According to HSE06 hybrid DFT, Ti₃FeBi₅O₁₅ (P2₁, monoclinic) has a theoretical minimum direct energy gap of 3.45 eV and a theoretical band gap with SOC of 3.28 eV. Measurements on Ti3FeBi5O15 (Aurivillius, Cmc21) find an optical gap of 3.3 eV (direct allowed transition, polycrystalline film, approximate) and an optical gap of 3.3 eV (298 K, direct allowed transition, approximate, polycrystalline film, optical). According to DFT (PBEsol), Y2GaAlC (P4/mmm) has a volume of 19 A^3/atom. At the r2SCAN+D3(BJ) level, AgNCO (Cmcm, orthorhombic) (at 6 gigapascals) shows an a of 3.119 angstrom, a lattice parameter b of 11.16 angstrom, a lattice parameter c of 5.675 angstrom, a density ρ of 5.040 g/cm^3, an avg. NN distance r_NN of 1.431 angstrom and a shortest bond length from O to its first coordination sphere of 1.241 angstrom. Measurements on AgNCO (Cmcm) find a = 3.88, b = 10.752, c = 5.804 Å (crystal structure redetermination, on the paper's own axes). Measurements on AgNCO (orthorhombic, Cmcm) at ambient pressure find a density of 4.107 g/cm³ (single crystal, X-ray density, X-ray diffraction). According to r2SCAN meta-GGA, NiSe2 (C2/m) has an average distance from the Ni site to its 6 nearest neighbors of 2.423 angstrom. According to G₀W₀@r2SCAN, plus r2SCAN's shift by spin-orbit coupling, RbYTe₂O₆ (Pnma, orthorhombic) (r2SCAN-optimized structure) has a theoretical minimum direct energy gap of 5.36 eV. At the DFT-LDA level, HfVTe4 (P-3m1) (1 + 1 superlattice) shows an elastic modulus C12 of 26.49 GPa, an elastic modulus C13 of 26.38 GPa, an elastic modulus C33 of 67.79 GPa, an elastic modulus C44 of 27.40 GPa and a VRH Poisson's ratio of 0.254. According to r2SCAN meta-GGA, the (101̄0) surface of chromium diboride (P6₃/mmc, hexagonal) (B (out of Cr₂B₃) termination above half a plane of B, Cr₂B₂ (out of Cr₂B₃) and Cr₂B₃) has a mean in-plane tensile surface stress of -2.8 N/m. At the r2SCAN+rVV10 level, SrPtAuBi2 (P21/m) shows an average QTAIM charge of Sr of 1.46 e, an average QTAIM charge of Pt of -0.94 e, an average QTAIM charge of Au of -0.92 e and an average QTAIM charge of Bi of 0.20 e. At the r2SCAN+rVV10 level, Ce₂CaRb₃S₆ (C2/m, monoclinic) shows a 3d-projected local density of states at the Fermi level per eV per calcium atom of 0.007, a 5d-projected local density of states at the Fermi level per eV per cerium atom of 0.004, a 4f-projected local density of states at the Fermi level per eV per cerium atom of 5.35 and a 3p-projected local density of states at the Fermi level per eV per sulfur atom of 0.003. At the HSE06 hybrid DFT level, Pd₃NiS₄ (P4₂/m, tetragonal) shows a theoretical band gap of 1.1 eV. At the r2SCAN meta-GGA level, the (110) surface of Fe₄ZrP₂ (P4₂/mnm, tetragonal) (2 Fe termination above Fe₂P and, on the other side, Zr₂P₂ termination above 2 Fe) shows a mean surface excess energy per unit area of 1.89 J m-2 and an average isotropic surface stress (positive = tensile) of 1.7 N/m. At the DFT (PBEsol) level, Ba₄AsSe₂ (Cmcm, orthorhombic) shows a volume of 37 A^3/atom. According to HSE06 hybrid DFT, K₂TiSi₃O₉·H₂O (P2₁2₁2₁, orthorhombic) has a theoretical minimum direct energy gap of 5.40 eV and a theoretical band gap with SOC of 5.37 eV. At the r2SCAN with HSE06 band edges level, N on S's site in Cu2ZnSiSe2S2 (C2) (in the growth that favours it most) (remark: further charges may be stable) shows a formation energy in the 0 charge state with the Fermi level at the valence band maximum of 2.67 eV and a formation energy in the -1 charge state with the Fermi level at the valence band maximum of 3.25 eV. At the r2SCAN+rVV10 shifted to the HSE06 gap level, C₁₀H₂₀N₂O₆ (P2₁/c, monoclinic) shows a photon energy hν at the 1 per micron onset of direct absorption of 6.21 eV, a theoretical offset of the absorption onset above the band gap of 0.84 eV, a photon energy hν at the 10 per micron onset of direct absorption of 6.83 eV, an absorption coefficient at 589 nm from direct transitions of 0.00 per μm and an ideal PCE at 0.5 μm absorber thickness (direct transitions only) of 0.0 %. At the r2SCAN with HSE06 band edges level, a Cl-on-O substitution (Cl_O) in Hf₃Sr₂O₈ (C2/m, monoclinic) (4i site at (0.4, 0, 0.54), under the growth conditions most favorable for the defect) (remark: further charges may be stable) shows a formation energy in the +1 charge state with the Fermi level at the valence band maximum of -3.38 eV, a formation energy in the 0 charge state with the Fermi level at the valence band maximum of 1.76 eV and a formation energy in the -1 charge state with the Fermi level at the valence band maximum of 8.03 eV.